Within DFT (r2SCAN), Mg3HgS4 (P-43m) (at 2 GPa) is found to have a lattice parameter a of 5.660 Å, a mass per unit volume of 3.679 g/cc, an average distance from each atom to its closest neighbor of 2.437 Å, a min. Hg–1NN distance of 2.544 Å, a longest Hg bond length in the first coordination shell of 2.544 Å and a change in cell volume of -3.059 %.

Within DFT (r2SCAN), LiIBr2 (P63/mmc) (+2% uniaxial strain along [1-100]) is found to have a lattice parameter a of 4.282 Å, a cell length c of 16.29 Å, a mass per unit volume of 3.820 g/cc, an average distance from each atom to its closest neighbor of 2.741 Å, a min. Br–1NN distance of 2.726 Å and a longest Br bond length in the first coordination shell of 2.833 Å.

PdAu$_{2}$Zn$_{2}$ (R$\bar{3}$m) (under 3 GPa pressure) was studied in DFT (r2SCAN), where its lattice parameter a equals 4.289 Å, its cell length c equals 14.25 Å, its mass per unit volume equals 13.84 g/cc, its average distance from each atom to its closest neighbor equals 2.610 Å, its min. Au–1NN distance equals 2.602 Å and its longest Au bond length in the first coordination shell equals 3.251 Å.

PdAg4Sn (C2/m) was studied in DFT (r2SCAN), where its lattice parameter a equals 9.213 Å, its lattice parameter b equals 4.333 Å, its cell length c equals 5.599 Å, its mass per unit volume equals 10.28 g/cc, its average distance from each atom to its closest neighbor equals 2.768 Å and its β (conventional cell) equals 108.4 deg.

CuAg$_{5}$ (Cmmm) was studied in DFT (r2SCAN), where its lattice parameter a equals 4.027 Å, its lattice parameter b equals 12.05 Å, its cell length c equals 4.053 Å, its mass per unit volume equals 10.18 g/cc, its average distance from each atom to its closest neighbor equals 2.811 Å and its min. Cu–1NN distance equals 2.809 Å.

C$_{4}$H$_{20}$B$_{4}$Cl$_{2}$N$_{2}$O$_{6}$ (P$\bar{1}$) (under 2 GPa pressure) was studied in HSE06+D3, where its lattice parameter a equals 4.837 Å, its lattice parameter b equals 8.526 Å, its mass per unit volume equals 1.601 g/cc, its average distance from each atom to its closest neighbor equals 1.149 Å, its longest Cl bond length in the first coordination shell equals 2.138 Å and its change in cell volume equals -11.37 %.

Within r²SCANh, scheelite-type BaMoO4 (I41/a) is found to have a lattice parameter a of 5.608 Å and a cell length c of 12.728 Å. In the lab, it shows a = 5.58, c = 12.82 Å (tetragonal).

LaScSb (I4/mmm) was studied in DFT (r2SCAN), where its lattice parameter a equals 4.545 Å, its cell length c equals 16.77 Å, its mass per unit volume equals 5.858 g/cc and its average distance from each atom to its closest neighbor equals 3.153 Å.

Kr (P63/mmc) (at 4 GPa) was studied in HSE06+D3, where its lattice parameter a equals 3.619 Å, its cell length c equals 5.908 Å, its mass per unit volume equals 4.153 g/cc, its average distance from each atom to its closest neighbor equals 3.618 Å, its min. Kr–1NN distance equals 3.618 Å and its longest Kr bond length in the first coordination shell equals 3.619 Å. In the lab, Kr (P63/mmc) shows a = 4 Å (film, 26 K). In the lab, Kr (solid, Fm-3m) at ambient pressure shows a density of 2823 kg/m³ (solid at melting point).

Ga$_{2}$AlN$_{2}$Sb (P6$_{3}$mc) was studied in r²SCAN+D3(BJ), where its lattice parameter a equals 3.144 Å, its cell length c equals 22.61 Å, its mass per unit volume equals 5.425 g/cc, its average distance from each atom to its closest neighbor equals 2.044 Å, its min. Ga–1NN distance equals 1.933 Å and its longest Ga bond length in the first coordination shell equals 1.946 Å.

ZnTiN2 (P3m1) was studied in DFT (r2SCAN), where its lattice parameter a equals 3.065 Å, its cell length c equals 5.201 Å, its mass per unit volume equals 5.543 g/cc and its average distance from each atom to its closest neighbor equals 1.981 Å.

Within DFT (PBEsol), RuCoNi$_{2}$ (Imm2) is found to have a lattice parameter a of 2.516 Å, a lattice parameter b of 8.171 Å, a cell length c of 4.381 Å, a mass per unit volume of 10.23 g/cc, an average distance from each atom to its closest neighbor of 2.496 Å and a min. Co–1NN distance of 2.494 Å.

Within DFT (r2SCAN), a phosphorus-on-nitrogen substitution ($\mathrm{P_{N}}$) (next to 2 Al, 3 In and 1 Sc) in Sc$_{2}$In$_{3}$AlN$_{6}$ (P2/m) (site fraction 1/12) is found to have a lattice parameter a of 5.799 Å, a lattice parameter b of 3.218 Å, a cell length c of 8.011 Å, a doped-site bond distance d$_{avg}$, averaged over the 6 nearest neighbours of 2.461 Å and an atomic volume change ΔΩ/Ω$_{0}$ of 7.495 %.

HfTiS$_{2}$Se$_{2}$ (P2/m) was studied in r²SCAN+D3(BJ), where its lattice parameter a equals 5.973 Å, its lattice parameter b equals 3.580 Å and its cell length c equals 6.195 Å.

Within DFT (r2SCAN), Hg$_{2}$GePbP$_{4}$ (I$\bar{4}$) is found to have a lattice parameter a of 5.857 Å, a cell length c of 11.50 Å, a mass per unit volume of 6.776 g/cc, an average distance from each atom to its closest neighbor of 2.436 Å and a mean interatomic distance between mercury and its 4 nearest neighbouring atoms of 2.566 Å.

LaYbO3 (Pnma) was studied in DFT (r2SCAN), where its lattice parameter a equals 6.001 Å, its lattice parameter b equals 8.483 Å, its cell length c equals 5.810 Å, its mass per unit volume equals 8.083 g/cc, its average distance from each atom to its closest neighbor equals 2.245 Å and its minimum interatomic distance equals 2.199 Å. In experiments on it, a = 6.033, b = 8.432, c = 5.843 Å (powder, diffraction, on the paper's own axes).

A lead-on-magnesium substitution ($\mathrm{Pb_{Mg}}$) in MgLaYAg (P4mm) (site fraction 1/8) was studied in DFT (r2SCAN), where its lattice parameter a equals 3.746 Å, its cell length c equals 7.855 Å, its doped-site bond distance d$_{avg}$, averaged over the 14 nearest neighbours equals 3.589 Å and its atomic volume change ΔΩ/Ω$_{0}$ equals 0.507 %.

Within rev-vdW-DF2, T′-neodymium cuprate (I4/mmm) is found to have a lattice parameter a of 3.955 Å and a cell length c of 12.237 Å. When it is measured, a = 3.944 Å (tetragonal).

Within DFT (r2SCAN), MgCu2-type TmPt$_{2}$ is found to have a lattice parameter a of 7.586 Å. Measurements on it find a = 7.556 Å (MgCu2 type (C15)).

PtIn$_{2}$GeO$_{6}$ (R3) (uniaxially strained by +2.4% along [0001]) was studied in DFT (r2SCAN), where its lattice parameter a equals 5.340 Å, its cell length c equals 14.56 Å, its mass per unit volume equals 8.222 g/cc, its average distance from each atom to its closest neighbor equals 2.004 Å, its min. Ge–1NN distance equals 1.907 Å and its longest Ge bond length in the first coordination shell equals 1.985 Å.

Within BLYP, lutetium nickel borocarbide (I4/mmm) is found to have a lattice parameter a of 3.520 Å and a cell length c of 10.639 Å. In the lab, it shows a = 3.463 Å (298 K).

Cd$_{7}$S$_{5}$Se$_{2}$ (C2/m) was studied in DFT (PBEsol), where its lattice parameter a equals 16.85 Å, its lattice parameter b equals 3.860 Å, its cell length c equals 9.480 Å, its mass per unit volume equals 6.421 g/cc, its average distance from each atom to its closest neighbor equals 2.681 Å and its β (conventional cell) equals 112.0 deg.

V$_{3}$Cr$_{2}$ (I4/mmm) was studied in DFT (r2SCAN), where its lattice parameter a equals 2.912 Å, its cell length c equals 14.59 Å, its mass per unit volume equals 6.891 g/cc, its average distance from each atom to its closest neighbor equals 2.492 Å and its minimum interatomic distance equals 2.484 Å.

Ge3Si3C4 (R3m) was studied in DFT (r2SCAN), where its lattice parameter a equals 2.919 Å, its cell length c equals 54.00 Å, its mass per unit volume equals 4.378 g/cc and its average distance from each atom to its closest neighbor equals 1.978 Å.